compound & symmetry & case & theory & result & measured \\
\hline
rhombohedral Ca$_2$NiWO$_6$ (calcium nickel tungsten oxide) & #146 & - & r2SCAN+U & volume 11.6 Å³/atom & Ca2NiWO6 (P21/c): volume = 11.50 Å³/atom (diffraction) \\
orthorhombic CoTeO$_3$ & #62 & - & r2SCAN+U & density 6.41 g/cm³; energy above competing phases 32 meV/atom & - \\
hexagonal intermetallic ThCu$_2$Sn & #194 & - & DFT (r2SCAN) & density 9.95 g/cm³; energy above competing phases -10 meV/atom; cohesive energy 4.67 eV/atom; states at Fermi level 0.12 per eV per atom & - \\
hexagonal intermetallic DyRhBi & #189 & - & DFT (r2SCAN) & volume 22.1 Å³/atom & - \\
trigonal HgAsO$_3$ & #162 & - & r2SCAN+rVV10 & hole mass in the heaviest direction 1.83 mₑ; holes' distance to the next band at their edge 0.97 eV; electrons' least distance to the next band, among the states near their edge 3.61 eV; holes' least distance to the next band, among the states near their edge 0.79 eV; distance from the electrons' edge to the other spin's 0.00 eV; distance from the holes' edge to the other spin's 0.00 eV & - \\
tetragonal Al$_3$AsSb$_2$ & #119 & - & DFT-PBE & hole mass (harmonic mean over directions) 0.171 m_e & - \\
KMgYN2 & P-4m2 & at 2 GPa & DFT-PBEsol & static dielectric constant 10.8 & - \\
cubic Au$_2$S (gold sulfide) & #224 & ε$_{biax}$ = +2% in the (001) plane, all other strains zero & DFT (r2SCAN) & mean distance to the nearest neighbour 2.315 Å; shortest distance from Au to its first shell of neighbours 2.315 Å; longest distance from Au to its first shell of neighbours 2.315 Å & - \\
rock-salt MgSe & - & - & DFT (r2SCAN) & mean electron effective mass 0.31 m_e & - \\
hexagonal AuCN & #183 & - & hybrid DFT (HSE06) & calculated least direct gap 2.34 eV & - \\
rhombohedral TlNO$_3$ & #160 & wavelength: 1064 & crystal optics for second-harmonic generation (r2SCAN's bands, shifted to HSE06's gap) & birefringence at 1064 nm 0.238; shortest phase-matched harmonic 282 nm & - \\
monoclinic CuZn$_4$As$_3$ (copper zinc arsenide) & #8 & - & r2SCAN+rVV10 & volume 18.5 Å³/atom & - \\
monoclinic SbF$_3$ & #5 & - & HSE06+D3 & volume 18.0 Å³/atom & SbF3 (Ama2): volume = 16.76 Å³/atom (diffraction) \\
ScAlN2 & P3m1 & -1.2% biaxial strain in the (0001) plane & PET-OMAD-S (machine-learned potential) & mean lattice thermal conductivity at 300 K 78.24 W/(m K); lattice thermal conductivity across the c axis at 300 K 85.24 W/(m K); lattice thermal conductivity along the c axis at 300 K 64.22 W/(m K); mean lattice thermal conductivity at 300 K with a single isotope of each element 78.29 W/(m K) & - \\
3R-CuAlO$_2$ & - & - & vdW-DF-cx & mean electron effective mass 0.63 m_e & - \\
rhombohedral CoFe$_4$Al$_3$O$_{12}$ (cobalt iron aluminum oxide) & #146 & - & r2SCAN+U & formation energy -2.24 eV/atom & - \\